| Compound | Space group | Case | Method | Remark | Result | measured |
|---|---|---|---|---|---|---|
| Ba₂CuO₂Cl | R3̄m | ε_[0001] = +1%, uniaxial | PET-MAD-S 1.6 (machine-learned potential) | - | minimum optical phonon frequency ω_min at the Γ point (imaginary modes negative) 42.37 cm-1; mean phonon thermal conductivity κ_ph at a temperature of 300 K 3.455 W/mK; κ_L perpendicular to c at room temperature 3.923 W/mK; phonon thermal conductivity along the c-axis at room temperature 2.519 W/mK; average lattice thermal conductivity of the isotopically pure crystal at room temperature 3.482 W/mK | - |
| HgBr2 | R-3m | - | PBE+D3(BJ) | - | minimum optical phonon frequency ω_min at the Γ point (imaginary modes negative) 37.26 cm-1 | - |
| NaLi₂Sb | Fm3̄m | - | PBEsol | - | minimum optical phonon frequency ω_min at the Γ point (imaginary modes negative) 141.6 cm-1; mean phonon thermal conductivity κ_ph at a temperature of 300 K 3.539 W/mK; average lattice thermal conductivity of the isotopically pure crystal at room temperature 3.626 W/mK | - |
| rock-salt PbSe | Fm-3m | -1.5% biaxial strain in the (111) plane | PBEsol | - | minimum optical phonon frequency ω_min at the Γ point (imaginary modes negative) 48.98 cm-1 | - |
| CaMg2Sb2 | P-3m1 | at 3 GPa | PBEsol | - | minimum optical phonon frequency ω_min at the Γ point (imaginary modes negative) 83.96 cm-1; mean phonon thermal conductivity κ_ph at a temperature of 300 K 7.153 W/mK; κ_L perpendicular to c at room temperature 6.920 W/mK; phonon thermal conductivity along the c-axis at room temperature 7.619 W/mK; average lattice thermal conductivity of the isotopically pure crystal at room temperature 7.256 W/mK | CaMg2Sb2 (P-3m1) at ambient pressure: thermal conductivity 4.55 W/(m K) (polycrystal, 295 K, laser flash) |
| V₂TaNbC₄ | P4/mmm | - | PBEsol | - | minimum optical phonon frequency ω_min at the Γ point (imaginary modes negative) 124.3 cm-1 | - |
| niccolite (NiAs) | - | - | PET-MAD-S 1.6 (machine-learned potential) | - | minimum optical phonon frequency ω_min at the Γ point (imaginary modes negative) 113.6 cm-1 | - |
| YC₂ | P6/mmm | - | PET-OMAD-S (machine-learned potential) | doubtful: it relaxed to a cell whose proportions differ from the given one's by over 8% | minimum optical phonon frequency ω_min at the Γ point (imaginary modes negative) 305.2 cm-1 | - |
| D022 TiAl₃ | - | +1.6% axial strain along [001] at fixed cross-section | LDA | - | minimum optical phonon frequency ω_min at the Γ point (imaginary modes negative) 194.2 cm-1 | - |
| YScN2 | P-4m2 | - | PET-OMat-S+D3(BJ) (machine-learned potential) | - | minimum optical phonon frequency ω_min at the Γ point (imaginary modes negative) 198.3 cm-1; mean phonon thermal conductivity κ_ph at a temperature of 300 K 44.38 W/mK; κ_L perpendicular to c at room temperature 49.61 W/mK; phonon thermal conductivity along the c-axis at room temperature 33.90 W/mK; average lattice thermal conductivity of the isotopically pure crystal at room temperature 44.39 W/mK | - |
| hcp Mg | P63/mmc | - | r2SCAN | - | minimum optical phonon frequency ω_min at the Γ point (imaginary modes negative) 134.2 cm-1; basal-plane resistivity due to electron-phonon scattering at room temperature 4.395 μΩ cm; phonon-limited resistivity along the c axis at room temperature 3.726 μΩ cm; total EPC strength λ 0.230; mean free path of electrons at room temperature 26.88 nm | resistivity 4.55 μΩ cm (in the basal plane, 293 K, critical evaluation of published data), resistivity 3.77 μΩ cm (single crystal, along c, 291 K), electron–phonon coupling constant 0.29 (hcp, tunnelling, proximity tunnel effect) |
| NiTi₂ | P3̄m1 | - | PBEsol | - | minimum optical phonon frequency ω_min at the Γ point (imaginary modes negative) 105.6 cm-1 | - |